Simulation summary

When a vacant sulfur site (VS) in Ag2BeGeS4 (I-4, tetragonal) is calculated with r2SCAN with HSE06 band edges, the PL FWHM (300 K, electron capture, initial charge +2) is 0.46 eV.

We ran r2SCAN+rVV10 on a film of silver(100) on lead selenide (100) and found that its shortest interfacial contact distance is 2.72 Å and its interface dipole (ID) is 0.327 eV.

We ran HSE06 on MgMn5Cr(PO4)6 (P1) and found that its maximum absolute local magnetic moment on Mn (atomic-sphere integration) is 4.25 μ_B and its maximum absolute local magnetic moment on Cr (atomic-sphere integration) is 2.40 μ_B.

We ran r2SCAN shifted to the HSE06 gap on Pb3ZrTi2O9 (Pmm2, orthorhombic) and found that its index of refraction for a-polarized light (589 nm) is 2.40, its refractive index n_b at 589 nm is 2.42 and its RI at 589 nm (along c) is 2.41.

When Ni2W4O11Te2 (I4/mmm, tetragonal) is calculated with r2SCAN (remark: the magnetic order is undecided), the largest atomic magnetic moment is 0.51 μ_B, the μ_0M is 0.04 T, the unsigned degree of spin polarisation at E_F is 21 % and the magnetic energy difference ΔE = E_other − E_FM (lowest-energy other order) is 0.0 meV per magnetic atom.

We ran HSE06 on Te on Zn's site in CdZnTe2 (P-4m2) (remark: further charges may be stable) and found that its ε(2+/+) − E_v is 0.09 eV, its E_c − ε(2+/+) is 1.73 eV, its ε(+/0) − E_v is 0.39 eV, its E_c − ε(+/0) is 1.43 eV, its ε(0/2-) − E_v is 1.33 eV and its E_c − ε(0/2-) is 0.49 eV.

We ran r2SCAN+D4 on Pt5SbTe2 (I4/mmm) and found that its bulk elastic modulus is 66 GPa.

We ran r2SCAN on TmPdSn (P-62m, hexagonal) and found that its bulk resistivity times mean free path along the axis where the product is largest is 34.8 ×10⁻¹⁶ Ω m².

We ran r2SCAN+U+rVV10 on K2CoCl4 (P2_1/c, monoclinic) and found that its average volume per atom is 27.3 Å3/atom. As measured, it has a volume of 28.35 Å³/atom (diffraction).

We ran HSE06 + spin-orbit coupling on holes in Ba3Ti2O7 (Fmm2) and found that its (PF/τ)_max (300 K) is 21 ×10¹⁰ W/(m K² s), its (PF/τ)_max (600 K) is 33 ×10¹⁰ W/(m K² s) and its (PF/τ)_max (900 K) is 41 ×10¹⁰ W/(m K² s).

We ran r2SCAN+rVV10 with HSE06 band edges on aluminum arsenide (110) on cobalt(II,III) oxide (110) and found that its valence band offset (AlAs relative to Co3O4) is 1.43 eV and its conduction band offset (AlAs relative to Co3O4) is 0.207 eV.

When SrZnPdGe2 (I-4m2, tetragonal) is calculated with PET-MAD-S 1.6 (machine-learned potential), the lowest zone-center optical phonon frequency (negative if imaginary) is 41.50 cm^-1.

We ran r2SCAN+rVV10 on amorphous Ta0.73La0.27O2.23 (remark: a learned potential made the glass) and found that its mean Born charge of La is 4.43 e, its mean Born charge of O is -2.41 e and its mean Born charge of Ta is 5.71 e.

When La3PdIn5 (P-62m, hexagonal) is calculated with r2SCAN, the bulk resistivity times mean free path along the axis where the product is largest is 41.9 ×10⁻¹⁶ Ω m².

We ran r2SCAN on the (212) surface of Zn3P2S8 (P-4n2) (remark: perhaps lowered by a distortion) and found that its surface energy is 0.41 J m-2.

When a gold interstitial (Au_i) in AgAuO2 (P2_1/c, monoclinic) (equilibrated with the crystal's decomposition phases) is calculated with r2SCAN with HSE06 band edges (remark: further charges may be stable), the midgap formation energy is 1.38 eV.